First-principles data

compound & space group & case & functional & result & observed \\
\hline
Tl₄(OH)Cl₃ & P1 & - & r²SCAN, harmonic & high-to-low edge ratio of the lowest-lying vibrational band gap at the r2SCAN level (1 if no gap opens) 1.22; ZPVE (r²SCAN) 48.3 meV per atom; vib. entropy (298 K, r2SCAN) 445.5 J/(mol K) & - \\
RbTlI2 & I41/amd & element: Tl & r²SCAN, harmonic & high-to-low edge ratio of the lowest-lying vibrational band gap at the r2SCAN level (1 if no gap opens) 1; ZPVE (r²SCAN) 9.5 meV per atom; vib. entropy (298 K, r2SCAN) 250.4 J/(mol K); r²SCAN-calculated harmonic lattice heat capacity C_v at 298 K 99.2 J/(mol K); Tl phonon band center from r2SCAN 35 cm⁻¹; single-axis r.m.s. atomic displacement √⟨u²⟩ of Tl at T = 298 K (r2SCAN meta-GGA) 0.213 Å & - \\
Mo₂N & P6₃/mmc & - & r²SCAN, harmonic & high-to-low edge ratio of the lowest-lying vibrational band gap at the r2SCAN level (1 if no gap opens) 1.36; ZPVE (r²SCAN) 56.6 meV per atom; vib. entropy (298 K, r2SCAN) 63.9 J/(mol K) & - \\
LiAlBr₄ & Cmcm & - & r²SCAN, harmonic & high-to-low edge ratio of the lowest-lying vibrational band gap at the r2SCAN level (1 if no gap opens) 1.21; ZPVE (r²SCAN) 28.0 meV per atom; vib. entropy (298 K, r2SCAN) 249.0 J/(mol K); r²SCAN-calculated harmonic lattice heat capacity C_v at 298 K 139.8 J/(mol K) & - \\
PaTaO5 & C2/c & - & r²SCAN+rVV10, harmonic & high-to-low edge ratio of the lowest-lying vibrational band gap at the r2SCAN level (1 if no gap opens) 1; ZPVE (r²SCAN) 61.1 meV per atom; vib. entropy (298 K, r2SCAN) 156.1 J/(mol K); r²SCAN-calculated harmonic lattice heat capacity C_v at 298 K 138.6 J/(mol K) & - \\
Cs2CeBr6 & Fm-3m & element: Cs & r²SCAN+rVV10, harmonic & high-to-low edge ratio of the lowest-lying vibrational band gap at the r2SCAN level (1 if no gap opens) 1.1; ZPVE (r²SCAN) 15.7 meV per atom; vib. entropy (298 K, r2SCAN) 474.3 J/(mol K); Cs phonon band center from r2SCAN 46 cm⁻¹; mean force constant of Cs (r2SCAN) 18 N/m; single-axis r.m.s. atomic displacement √⟨u²⟩ of Cs at T = 0 K (r2SCAN meta-GGA) 0.0548 Å & - \\
Ir2GeSi & Pmc21 & - & r²SCAN, harmonic & high-to-low edge ratio of the lowest-lying vibrational band gap at the r2SCAN level (1 if no gap opens) 1; ZPVE (r²SCAN) 35.0 meV per atom; vib. entropy (298 K, r2SCAN) 131.2 J/(mol K) & - \\
rock-salt MgS & Fm3̄m & - & r²SCAN+rVV10, harmonic & high-to-low edge ratio of the lowest-lying vibrational band gap at the r2SCAN level (1 if no gap opens) 1; ZPVE (r²SCAN) 43.0 meV per atom; vib. entropy (298 K, r2SCAN) 49.4 J/(mol K) & standard entropy = 50.3 J/(mol K) (niningerite, 298.15 K) \\
K2CaGe2Te2O12 & P-3 & - & r²SCAN+rVV10, harmonic & high-to-low edge ratio of the lowest-lying vibrational band gap at the r2SCAN level (1 if no gap opens) 1.08; ZPVE (r²SCAN) 72.1 meV per atom; vib. entropy (298 K, r2SCAN) 340 J/(mol K) & - \\
double perovskite Ba₂ScNbO₆ & - & - & r²SCAN, harmonic & high-to-low edge ratio of the lowest-lying vibrational band gap at the r2SCAN level (1 if no gap opens) 1.06; ZPVE (r²SCAN) 55.7 meV per atom; vib. entropy (298 K, r2SCAN) 231 J/(mol K); ω_tilt of the octahedra in r2SCAN (< 0 if imaginary) 109 cm⁻¹ & - \\
Li₃AuN₄ & P3̄m1 & - & r²SCAN, harmonic & high-to-low edge ratio of the lowest-lying vibrational band gap at the r2SCAN level (1 if no gap opens) 3.61; ZPVE (r²SCAN) 76.8 meV per atom; vib. entropy (298 K, r2SCAN) 166.4 J/(mol K); r²SCAN-calculated harmonic lattice heat capacity C_v at 298 K 152.8 J/(mol K) & - \\
Sm3SbO7 & Amm2 & - & r²SCAN, harmonic & high-to-low edge ratio of the lowest-lying vibrational band gap at the r2SCAN level (1 if no gap opens) 1.03; ZPVE (r²SCAN) 60.6 meV per atom; vib. entropy (298 K, r2SCAN) 244 J/(mol K) & - \\
SrPa₂O₆ & Immm & - & r²SCAN, harmonic & high-to-low edge ratio of the lowest-lying vibrational band gap at the r2SCAN level (1 if no gap opens) 1; ZPVE (r²SCAN) 58.4 meV per atom; vib. entropy (298 K, r2SCAN) 193.5 J/(mol K) & - \\
LaRh₆Si₄ & P6̄m2 & - & r²SCAN, harmonic & high-to-low edge ratio of the lowest-lying vibrational band gap at the r2SCAN level (1 if no gap opens) 1.08; ZPVE (r²SCAN) 40.7 meV per atom; vib. entropy (298 K, r2SCAN) 300 J/(mol K) & - \\
Ba₂CaBr₆ & P6̄2m & - & r²SCAN+rVV10, harmonic & high-to-low edge ratio of the lowest-lying vibrational band gap at the r2SCAN level (1 if no gap opens) 1; ZPVE (r²SCAN) 18.1 meV per atom; vib. entropy (298 K, r2SCAN) 414.9 J/(mol K); r²SCAN-calculated harmonic lattice heat capacity C_v at 298 K 219.6 J/(mol K) & - \\
FrLaO₂ & P6₃/mmc & - & r²SCAN, harmonic & high-to-low edge ratio of the lowest-lying vibrational band gap at the r2SCAN level (1 if no gap opens) 1; ZPVE (r²SCAN) 34.2 meV per atom; vib. entropy (298 K, r2SCAN) 140.0 J/(mol K) & - \\
Li₅Ni₃Si₄ & P3̄m1 & - & r²SCAN, harmonic & high-to-low edge ratio of the lowest-lying vibrational band gap at the r2SCAN level (1 if no gap opens) 1; ZPVE (r²SCAN) 56.8 meV per atom; vib. entropy (298 K, r2SCAN) 245 J/(mol K) & - \\
CsBaI₃ & P4/nmm & - & r²SCAN+rVV10, harmonic & high-to-low edge ratio of the lowest-lying vibrational band gap at the r2SCAN level (1 if no gap opens) 1; ZPVE (r²SCAN) 11.6 meV per atom; vib. entropy (298 K, r2SCAN) 282.5 J/(mol K); r²SCAN-calculated harmonic lattice heat capacity C_v at 298 K 123.5 J/(mol K) & - \\
fluorite-type AuAl₂ & - & element: Al & r²SCAN, harmonic & high-to-low edge ratio of the lowest-lying vibrational band gap at the r2SCAN level (1 if no gap opens) 1.68; ZPVE (r²SCAN) 37.9 meV per atom; vib. entropy (298 K, r2SCAN) 89.1 J/(mol K); Al phonon band center from r2SCAN 254 cm⁻¹; mean force constant of Al (r2SCAN) 106 N/m; single-axis r.m.s. atomic displacement √⟨u²⟩ of Al at T = 0 K (r2SCAN meta-GGA) 0.052 Å & - \\
Li₂PtH₂ & Immm & - & r²SCAN, harmonic & high-to-low edge ratio of the lowest-lying vibrational band gap at the r2SCAN level (1 if no gap opens) 2.56; ZPVE (r²SCAN) 106.7 meV per atom; vib. entropy (298 K, r2SCAN) 88.0 J/(mol K) & - \\
ThS & Fm-3m & - & r²SCAN, harmonic & high-to-low edge ratio of the lowest-lying vibrational band gap at the r2SCAN level (1 if no gap opens) 2.68; ZPVE (r²SCAN) 34.2 meV per atom; vib. entropy (298 K, r2SCAN) 68.6 J/(mol K); r²SCAN-calculated harmonic lattice heat capacity C_v at 298 K 46.0 J/(mol K) & standard entropy = 16.68 cal/(mol K) (single crystal, 298 K), heat capacity = 47.72 J/(mol K) (298.15 K, adiabatic calorimetry) \\
ScCoH6 & F-43m & - & r²SCAN, harmonic & high-to-low edge ratio of the lowest-lying vibrational band gap at the r2SCAN level (1 if no gap opens) 1.06; ZPVE (r²SCAN) 173.9 meV per atom; vib. entropy (298 K, r2SCAN) 73.6 J/(mol K); r²SCAN-calculated harmonic lattice heat capacity C_v at 298 K 81.6 J/(mol K) & - \\
LiCuF4 & Cmmm & - & harmonic phonons (r²SCAN, with PBEsol's Born charges) & high-to-low edge ratio of the lowest-lying vibrational band gap at the r2SCAN level (1 if no gap opens) 1; ZPVE (r²SCAN) 58.2 meV per atom; vib. entropy (298 K, r2SCAN) 123.0 J/(mol K); r²SCAN-calculated harmonic lattice heat capacity C_v at 298 K 121.8 J/(mol K) & - \\
1T-TiSeS & P3m1 & - & r²SCAN+rVV10, harmonic & high-to-low edge ratio of the lowest-lying vibrational band gap at the r2SCAN level (1 if no gap opens) 1.11; ZPVE (r²SCAN) 36.0 meV per atom; vib. entropy (298 K, r2SCAN) 91.5 J/(mol K) & - \\
CsCaAuHg3 & P3m1 & - & r²SCAN, harmonic & high-to-low edge ratio of the lowest-lying vibrational band gap at the r2SCAN level (1 if no gap opens) 1.13; ZPVE (r²SCAN) 12.8 meV per atom; vib. entropy (298 K, r2SCAN) 337.8 J/(mol K) & - \\
Li2NiH6 & Fm-3m & - & r²SCAN, harmonic & high-to-low edge ratio of the lowest-lying vibrational band gap at the r2SCAN level (1 if no gap opens) 1.06; ZPVE (r²SCAN) 153.3 meV per atom; vib. entropy (298 K, r2SCAN) 106.2 J/(mol K); r²SCAN-calculated harmonic lattice heat capacity C_v at 298 K 111.6 J/(mol K) & - \\
LuRh₂Ge₂ & I4/mmm & element: Lu & r²SCAN, harmonic & high-to-low edge ratio of the lowest-lying vibrational band gap at the r2SCAN level (1 if no gap opens) 1.1; ZPVE (r²SCAN) 30.4 meV per atom; vib. entropy (298 K, r2SCAN) 175.0 J/(mol K); Lu phonon band center from r2SCAN 75 cm⁻¹; mean force constant of Lu (r2SCAN) 62 N/m; single-axis r.m.s. atomic displacement √⟨u²⟩ of Lu at T = 0 K (r2SCAN meta-GGA) 0.0367 Å & - \\